Entropy at 300 K: theory against experiment

### ε-CoSi
| source | value | notes |
|---|---|---|
| PBEsol | 40.18 J/(K mol CoSi) | calculated |
| r2SCAN | 39.54 J/(K mol CoSi) | calculated |
| PET-OMAD-S (machine-learned potential) | 41.18 J/(K mol CoSi) | calculated |
| lab | 43.1 J/(mol K) | standard entropy |
| lab | 10.3 cal/(mol K) | standard entropy, single crystal, 298 K |

### orthorhombic PbCl2
| source | value | notes |
|---|---|---|
| PBEsol | 133.6 J/(K mol PbCl2) | calculated |
| r2SCAN | 134.7 J/(K mol PbCl2) | calculated |
| PET-OMAD-S (machine-learned potential) | 136.1 J/(K mol PbCl2) | calculated |
| lab | 136 J/(mol K) | standard entropy, orthorhombic, 298 K |

### rock-salt LiCl (Fm-3m)
| source | value | notes |
|---|---|---|
| PBEsol | 57.46 J/(K mol LiCl) | calculated |
| PET-OMAD-S (machine-learned potential) | 58.06 J/(K mol LiCl) | calculated |
| LDA | 54.56 J/(K mol LiCl) | calculated |
| PBE | 61.62 J/(K mol LiCl) | calculated |
| lab | 59.3 J/(mol K) | standard entropy, cubic, 298 K |
| lab | 59.29 J/(mol K) | standard entropy, NaCl type, 298 K |
| lab | 59 J/(mol K) | standard entropy, 298 K |
| lab | 59.33 J/(mol K) | standard entropy, 298.15 K |

### hexagonal LaCl3 (P63/m)
| source | value | notes |
|---|---|---|
| PBEsol | 138.3 J/(K mol LaCl3) | calculated |
| lab | 137.6 J/(mol K) | standard entropy, 298.15 K, calorimetric value |
| lab | 137.6 J/(mol K) | standard entropy, hexagonal |

### zircon-type CaCrO4
| source | value | notes |
|---|---|---|
| PET-OMAD-S (machine-learned potential) | 122.2 J/(K mol CaCrO4) | calculated |
| PBEsol | 121.5 J/(K mol CaCrO4) | calculated |
| r2SCAN | 119 J/(K mol CaCrO4) | calculated |
| lab | 134 J/(mol K) | standard entropy, 298.15 K |
| lab | 133.9 J/(mol K) | standard entropy, 298 K |

### rock-salt CaTe (Fm-3m)
| source | value | notes |
|---|---|---|
| PET-OMAD-S (machine-learned potential) | 80.66 J/(K mol CaTe) | calculated |
| LDA | 78.8 J/(K mol CaTe) | calculated |
| PBE | 82.92 J/(K mol CaTe) | calculated |
| PBEsol | 80.78 J/(K mol CaTe) | calculated |
| r2SCAN | 80.54 J/(K mol CaTe) | calculated |
| lab | 80.8 J/(mol K) | standard entropy, B1, 298.15 K |
| lab | 77 J/(mol K) | standard entropy, cubic |

### Ni3S2 (R32)
| source | value | notes |
|---|---|---|
| PBEsol | 122 J/(K mol Ni3S2) | calculated |
| PET-OMAD-S (machine-learned potential) | 120.9 J/(K mol Ni3S2) | calculated |
| lab | 32.01 cal/(mol K) | standard entropy, α, 298 K |
| lab | 133.9 J/(mol K) | standard entropy, heazlewoodite, 298.15 K |
| lab | 134 J/(mol K) | standard entropy, trigonal, 298 K |

### B3 AlAs
| source | value | notes |
|---|---|---|
| PBEsol | 55.32 J/(K mol AlAs) | calculated |
| r2SCAN | 53.04 J/(K mol AlAs) | calculated |
| PBE | 55.48 J/(K mol AlAs) | calculated |
| PET-OMAD-S (machine-learned potential) | 56.24 J/(K mol AlAs) | calculated |
| LDA | 54.68 J/(K mol AlAs) | calculated |
| lab | 60.2 J/(mol K) | standard entropy, cubic, 298 K |
| lab | 60.25 J/(mol K) | standard entropy, 298.15 K |

### FeB-type TiSi (Pnma)
| source | value | notes |
|---|---|---|
| r2SCAN | 39.64 J/(K mol TiSi) | calculated |
| PET-OMAD-S (machine-learned potential) | 40.98 J/(K mol TiSi) | calculated |
| PBEsol | 39.76 J/(K mol TiSi) | calculated |
| lab | 48.953 J/(mol K) | standard entropy, 298 K |

### A15 Mo3Si
| source | value | notes |
|---|---|---|
| PET-OMAD-S (machine-learned potential) | 97.96 J/(K mol Mo3Si) | calculated |
| PBEsol | 100.8 J/(K mol Mo3Si) | calculated |
| lab | 106.3 J/(mol K) | standard entropy, single crystal, 298 K |
| lab | 25.37 cal/(mol K) | standard entropy, 298 K |
| lab | 25.4 cal/(mol K) | standard entropy, 298 K |
| lab | 106.5 J/(mol K) | standard entropy, 298 K |

### A15 V3Ge (Pm-3n)
| source | value | notes |
|---|---|---|
| PBEsol | 109.8 J/(K mol V3Ge) | calculated |
| PET-OMAD-S (machine-learned potential) | 110.8 J/(K mol V3Ge) | calculated |
| lab | 114.4 J/(mol K) | standard entropy, cubic, 298 K |

### alpha-CdSO4 (Pmn21)
| source | value | notes |
|---|---|---|
| PBEsol | 126.5 J/(K mol CdSO4) | calculated |
| r2SCAN | 123 J/(K mol CdSO4) | calculated |
| lab | 123 J/(mol K) | standard entropy, orthorhombic, 298 K |
| lab | 123.1 J/(mol K) | standard entropy, 298.15 K, calorimetry |
| lab | 123.1 J/(mol K) | standard entropy, rhomb, 298 K |
| lab | 123.05 J/(mol K) | standard entropy |